Within r2SCAN+rVV10, SrMo6Te8 in R-3 is found to have a mean Bader charge (Sr) of 1.48 e, a mean Bader charge (Mo) of 0.58 e and a mean Bader charge (Te) of -0.62 e.
Within DFT-r2SCAN, GaNbF₆ in Fm-3m is found to have a hole mass (harmonic mean over directions) of 0.981 m_e.
Within DFT-PBEsol, AuSn in Cmmm is found to have a density of states within about 0.2 eV of the Fermi level of 0.438 states/eV per atom, a mean Fermi velocity of 11.80 10⁵ m/s, a shear modulus (Hill average) of 5.14 GPa, a Young's modulus (Hill average) of 15.13 GPa, an energy relative to the P4/mmm structure of 3.91 meV/atom and a Poisson's ratio (Hill average) of 0.472. When AuSn (P63/mmc) is measured, the Young's modulus is 71 GPa (resonance). When AuSn (δ, P63/mmc) is measured, the Poisson's ratio is 0.3 (polycrystal, resonance).
Ca₂ThMoO₄(AsO₄)(PO₄) in I4₁md was studied in a hybrid's calculation of manganese's light (HSE06 ΔSCF on r2SCAN+U's structure, scaled to measurement), where its energy of Mn²⁺'s emission equals 2.33 eV.